{"compound": "NaCu7O4", "space_group": "C2/m", "method": "GGA-PBE", "remark": "doubtful", "reciprocal of the direction-averaged inverse hole effective mass [m0]": 1.118}
{"compound": "LiFe2MoO6", "space_group": "R3", "method": "r²SCAN", "calculated E_g^dir [eV]": 0.39}
{"compound": "Co2KSe2", "space_group": "I4/mmm", "system": "double counting: fixed, kelvin: 600", "method": "PBEsol+DMFT at 600 K with a fixed double counting", "percentage of magnetic-ion-derived states at the poorer edge of the DMFT gap E_g, reported as 0 if E_g is zero or set by a wide band [%]": 0.0}
{"compound": "PS4Sb", "space_group": "I-4", "method": "PET-MAD-S 1.6 (machine-learned potential)", "minimum optical phonon frequency ω_min at the Γ point (imaginary modes negative) [1/cm]": -29.22}
{"compound": "T′-La2PdO4", "space_group": "I4/mmm", "system": "no spin", "method": "GGA-PBE", "E_f [eV atom⁻¹]": -2.56}
{"compound": "LuAgSe2", "space_group": "P212121", "method": "HSE", "calculated band gap [eV]": 2.02}
{"compound": "Ho2S3", "space_group": "R-3c", "method": "r²SCAN", "remark": "4f moments left out", "net spin moment [μ_B/atom]": 0.00}
{"compound": "CSi", "space_group": "P-6m2", "method": "r²SCAN", "remark": "doubtful: it includes the strain energy of another functional's geometry", "relative energy vs. the sphalerite-type polymorph [meV atom⁻¹]": 1479}
{"compound": "ScIn2GaO6", "space_group": "R3", "system": "+2% uniaxial strain along [1-100]", "method": "DFT-LDA", "electron effective mass m* [m0]": 0.28}
{"compound": "Ir2FeAl", "space_group": "Fm-3m", "method": "r²SCAN", "atomic volume [Å3/atom]": 13.5}
{"compound": "InAl2N3", "space_group": "I-4m2", "method": "GGA-PBEsol", "minimum optical phonon frequency ω_min at the Γ point (imaginary modes negative) [1/cm]": 156.2, "directionally averaged lattice thermal conductivity κ_L at 300 K [W m⁻¹ K⁻¹]": 91.40, "κ_L perpendicular to c at 300 K [W m⁻¹ K⁻¹]": 111.8, "κ_l,avg (300 K, no isotope scattering) [W m⁻¹ K⁻¹]": 92.00}
{"compound": "C2SiZr", "space_group": "P3m1", "method": "GGA-PBEsol", "remark": "doubtful", "mean electronic dielectric constant ε_∞": 14.92, "long-wavelength index of refraction (isotropic average)": 3.863}
{"compound": "Sb4Sc3Y", "space_group": "Pm-3m", "method": "GGA-PBEsol", "atomic volume [Å3/atom]": 25.6}
{"compound": "InS3Tl4", "space_group": "I4/m", "method": "r²SCAN+rVV10", "shear modulus of elasticity [GPa]": 10, "Young's modulus [GPa]": 27}
{"compound": "cristobalite-type BPO4", "space_group": "I-4", "system": "+0.5% biaxial strain in the (110) plane", "method": "HSE06@PBE", "calculated minimum direct band gap [eV]": 9.724}
{"compound": "Cl3Rb", "space_group": "R-3m", "method": "r²SCAN+rVV10", "static dielectric constant ε_0": 8.8}
{"compound": "GeSiO4", "space_group": "P21212", "system": "+2.4% biaxial strain in the (100) plane, other dimensions held", "method": "GGA-PBEsol", "mean NN distance [Å]": 1.836, "minimum first-shell distance around O [Å]": 1.811, "maximum first-shell O–neighbour separation r_max [Å]": 1.965}
{"compound": "LiLuO2", "space_group": "Fd-3m", "method": "HSE", "atomic volume [Å3/atom]": 11.9}
{"compound": "MnO2", "space_group": "I4/m", "method": "r²SCAN", "atomic volume [Å3/atom]": 11.1, "experiment": "volume = 11.43 Å³/atom (diffraction)"}
{"compound": "GaGdPd2", "space_group": "Pnma", "method": "r²SCAN", "remark": "the magnetic order is undecided", "maximum atomic magnetic moment μ_max [μ_B]": 7.10, "volume magnetization μ_0M [T]": 1.16, "unsigned degree of spin polarisation at E_F [%]": 3, "energy advantage of parallel spin alignment over the best alternative arrangement [meV per magnetic atom]": 4}
{"compound": "L12 Pd3Sc", "space_group": "Pm-3m", "method": "LDA (VWN)", "DOS within ~0.2 eV of E_F [states/eV per atom]": 0.657, "mean Fermi velocity ⟨v_F⟩ [10⁵ m/s]": 3.705}
{"compound": "AgCoCu3", "space_group": "Imm2", "method": "EAM (force field)", "remark": "doubtful: it relaxed to a cell whose proportions differ from the given one's by over 8%", "Hill-averaged shear modulus G_H [GPa]": 33.12, "VRH Young's modulus [GPa]": 91.33, "Poisson's ratio from the Hill-averaged bulk and shear moduli": 0.379, "polycrystalline longitudinal elastic wave velocity v_l [km s⁻¹]": 4.328, "polycrystalline transverse sound velocity [km s⁻¹]": 1.911, "θ_D^el [K]": 272.5}
{"compound": "rock-salt TaC", "space_group": "Fm-3m", "method": "SCAN", "DOS within ~0.2 eV of E_F [states/eV per atom]": 0.301, "mean Fermi velocity ⟨v_F⟩ [10⁵ m/s]": 10.03}
{"compound": "W2S3Se", "space_group": "Cm", "system": "sheet, 3 layers", "method": "r²SCAN+rVV10", "remark": "doubtful: it includes the strain energy of another functional's geometry", "cleaving energy [J m⁻²]": 0.37}